First-principles data

According to LAK, ordered CaSnAs0.5P0.5 in P4mm has a density of states within about 0.2 eV of the Fermi level of 0.223 states/eV per atom.
At the r2SCAN level, AcPaSi2O8 in I-4m2 shows an electron mass (along c) of 8.4 m_e.
At the r2SCAN level, Ga2Te2Se in Cc shows a powder d of 63.9 pm/V, a largest d with pump and harmonic polarised alike of 139 pm/V and a Miller ratio of 0.143 pm/V.
At the r2SCAN level, a disordered solid solution of Mn2.5Ti2.5Ge3 in P63/mcm shows a volume of 15.4 Å³ per atom.
At the r2SCAN+rVV10 level, RaPtCl5 in C2/c shows a mean Bader charge (Ra) of 1.69 e, a mean Bader charge (Pt) of 0.86 e and a mean Bader charge (Cl) of -0.51 e.
According to r2SCAN+rVV10, tetragonal MgGeP2(110) covered by cubic YPtSb(100) has a work of separation of 1.37 J/m², a shortest distance across of 2.35 Å and an interface dipole of -0.93 eV.
At the r2SCAN level, WMnRhIr in Pmmm shows a colour CIELAB (L*) of 84, a colour CIELAB (a*) of -1, a colour CIELAB (b*) of 0.00 and a colour CIELAB (C*) of 1.
At the MACE-MPA-0 (machine-learned potential) level, MgZn2S3 in Cmc21 shows an energy of formation of -1.01 eV per atom.
At the PBEsol level, CrAu6In in P4/mmm (spins ferromagnetic) shows a net moment of 0.52 μB per atom.
According to r2SCAN, Ca2RhPt4Ge3 in P-4m2 has a width of hyperbolic range of 0.00 eV and a mean interband ε2 from 800 to 2500 nm of 40.
At the rev-vdW-DF2 level, LaPtI in P-3m1 (+2.25% biaxial strain in the (0001) plane, other dimensions held) (remark: without LO-TO splitting) shows a top optical phonon of 162 cm⁻¹.
At the r2SCAN level, Cs2CaZn2S4 in C2/m (remark: doubtful) shows a hole mass (harmonic mean over directions) of 0.887 m_e.
According to r2SCAN+SOC, Ba2Au in P-3m1 (+4.5% shear strain between [11-20] and [0001]) has a density of states within about 0.2 eV of the Fermi level of 0.837 states/eV per atom, a mean Fermi velocity of 3.967 10⁵ m/s, an energy relative to the unstrained cell of 1.152 meV/atom and a shear stress of 0.164 GPa.
At the r2SCAN+U level, KCu(HSeO3)2Cl in P2/c shows a mean Bader charge (K) of 0.89 e, a mean Bader charge (Cu) of 1.25 e, a mean Bader charge (H) of 0.65 e, a mean Bader charge (Se) of 2.08 e, a mean Bader charge (Cl) of -0.76 e and a mean Bader charge (O) of -1.14 e.
At the LDA level, Ba2HFI2 in P-4m2 (1 + 1 superlattice) shows a volume of 26.7 Å³ per atom.
At the r2SCAN+rVV10 level, hafnium disulfide (HfS2) in R-3m (at 300 K) shows a lattice thermal conductivity (a) of 18 W/(m K), a lattice thermal conductivity (b) of 18 W/(m K) and a lattice thermal conductivity (c) of 2.4 W/(m K).
According to r2SCAN, bertrandite Be4Si2O7(OH)2 has a bulk over shear modulus of 0.95, a longitudinal sound speed of 8.32 km/s, a transverse sound speed of 5.50 km/s, a mean sound speed of 6.02 km/s, a Debye temperature of 865 K and a minimum lattice thermal conductivity of 2.5 W/(m K).
According to HSE06, Na2BaMnCl8 in P2/m has a calculated band gap of 1.64 eV.
According to r2SCAN, CuGa2 in Fm-3m has a plasma frequency of 9.20 eV, a rms Fermi velocity of 13.3 ×10⁵ m/s and a resistivity times mean free path of 7.86 ×10⁻¹⁶ Ω m².
At the HSE06 level, TiWIrCu in Pm shows a density of states within about 0.2 eV of the Fermi level of 0.417 states/eV per atom.
According to r2SCAN, Ba2ZnSn2 in C2/m has a states at Fermi level with spin-orbit coupling of 0.05 per eV per atom.
According to r2SCAN+rVV10, LiF(001) covered by Y(0001) (remark: this method failed a lab check: a work of adhesion's change between two substrates) has a work of separation of 0.310 J/m², a work of adhesion (at most twice the metal's surface energy) of 0.307 J/m² and a contact angle of 138 degrees.
At the HSE06 level, F-43m InAs(110) on F-43m ZnTe(110) shows a valence offset (film less substrate) of 0.11 eV.
According to r2SCAN+rVV10, Sr3Pt2Bi3 in Cmcm has a plasma frequency of 2.40 eV, a rms Fermi velocity of 4.28 ×10⁵ m/s, a resistivity times mean free path of 38.3 ×10⁻¹⁶ Ω m², a lowest plasma frequency of 1.91 eV, a highest plasma frequency of 3.00 eV and a resistivity times mean free path along best axis of 25.5 ×10⁻¹⁶ Ω m².
According to r2SCAN, D03 PrMg3 has an electron phonon coupling lambda of 0.31, a three lowest branches share of lambda of 60 %, a superconducting temperature without 4f moments of 0.00 K, a superconducting temperature anisotropic without 4f moments of 0.00 K, a Sommerfeld coefficient with phonon enhancement of 5.6 mJ/(K² mol of formula units) and a states of both spins at Fermi level of 0.45 per eV per atom.
At the rev-vdW-DF2 level, a neutral scandium-on-iridium antisite defect in Sc3Ir3Ge2Si in P31m (27-atom cell) shows a density of states within about 0.4 eV of the Fermi level of 0.336 states/eV per atom.
At the the RPA on formation and cohesion (on r2SCAN's orbitals) level, Ba4MgSi2N6 in Fddd shows a cohesive energy by the RPA of 4.63 eV per atom and a formation energy by the RPA of -1.08 eV per atom.
According to PBEsol+D3(BJ), Ga4PN2Sb in P-4m2 has a calculated band gap of 0.00 eV.
At the r2SCAN level, Ba3CrNp2O9 in P-3m1 shows a nearest neighbours (Cr–O) of 2.02 Å, a nearest neighbours (Np–O) of 2.15 Å and a nearest neighbours (Ba–O) of 2.95 Å.
According to revPBE, skutterudite EuRu4Sb12 has a net moment of 0.38 μB per atom. Experiment gives it a saturation moment per atom of 0.3647 μB (polycrystal, 2.1 K, magnetisation).
According to full matrix elements in PBEsol, on HSE06's bands, zinc blende ZnSe has an electron mobility from full matrix elements of 740 cm²/(V s) and a hole mobility from full matrix elements of 81 cm²/(V s).
At the r2SCAN level, Pd6Cu2Al in Fmmm shows a shear modulus of 55.0 GPa, a Young's modulus of 149 GPa, a Poisson ratio of 0.36, a density of 10.5 g/cm³, a hydrostatic bulk modulus of 175 GPa and a universal anisotropy index of 2.4.